Measured properties

Sr (bcc, Im-3m, 2 atoms per cell, 887 K) | lab-measured | unit cell volume 114 Å³
Ga2FeS4 (P-3m1, 7 atoms per cell, diffraction) | lab-measured | unit cell volume 139 Å³
BaCu2S2 (Pnma, 20 atoms per cell, diffraction) | lab-measured | unit cell volume 394 Å³
Sc2Si2Pt3 (Pbam, Z = 2, 298 K, diffraction) | lab-measured | unit cell volume 222 Å³